Simulation summary

Task: estimate the LDA result for Sb2STe2 in P2/m (+2% uniaxial strain along [010]) (remark: doubtful: the gap is so narrow that the bands may be crossed or inverted).
Answer: theoretical smallest direct gap 0.182 eV

Task: estimate the r²SCAN0 result for Mg6SeS2Te3 in P31m (+1% biaxial strain in the (0001) plane).
Answer: theoretical smallest direct gap 3.501 eV

Task: estimate the PBEsol result for CdMgSeTe in Pmn21.
Answer: theoretical smallest direct gap 1.096 eV

Task: estimate the r2SCAN result for Cu2MgSnS2Se2 in C2.
Answer: theoretical smallest direct gap 0.422 eV

When In5P3As2 (alloy, F-43m) is measured, the band gap is 0.93 eV (film, 4 K, photoluminescence).
Task: estimate the PBEsol result for In5P3As2 in Cm (at 2 GPa).
Answer: theoretical smallest direct gap 0.299 eV

In the lab, N2 (Pa-3) shows an optical gap of 8.5 eV (film, 6 K, VUV absorption).
Q: What does MVS give for gamma-nitrogen (N)?
A: The theoretical smallest direct gap is 7.893 eV.

Measurements on Ca3N2 (α, anti-bixbyite, Ia-3) find a band gap of 1.55 eV.
Q: What does HSE12 give for tricalcium dinitride in P6_3/mmc?
A: The theoretical smallest direct gap is 2.711 eV.

Q: What does LDA give for CaAl2As2 in R-3m (remark: doubtful: the gap is so narrow that the bands may be crossed or inverted)?
A: The theoretical smallest direct gap is 0.937 eV.

Task: estimate the LDA result for Cd4STe3 in P3m1 (remark: doubtful: the gap is so narrow that the bands may be crossed or inverted).
Answer: theoretical smallest direct gap 0.143 eV

Q: What does HSE06 give for MgZnHfTiN4 in P2/m (+1.2% biaxial strain parallel to (001))?
A: The theoretical smallest direct gap is 1.864 eV.

Task: estimate the HSE06 result for disodium peroxide in P6_3/mmc (at 3 GPa).
Answer: theoretical smallest direct gap 4.096 eV

Q: What does HSE03 give for the (11-20) surface plane of CdHgTe2 in P3m1 (6.9 Å thick film)?
A: The theoretical smallest direct gap is 1.927 eV.

In experiments on AlP (F-43m), the smallest direct gap is 3.6 eV (298 K).
Task: estimate the HSE06 result for zincblende aluminium phosphide in F-43m.
Answer: theoretical smallest direct gap 4.189 eV

Task: estimate the PBEsol result for PbSrInSbO6 in F-43m.
Answer: theoretical smallest direct gap 1.391 eV

Q: What does vdW-DF give for PbBrI in C2/m?
A: The theoretical smallest direct gap is 2.464 eV.

Q: What does DD-r²SCANH give for thortveitite-type scandium pyrosilicate?
A: The theoretical smallest direct gap is 8.121 eV.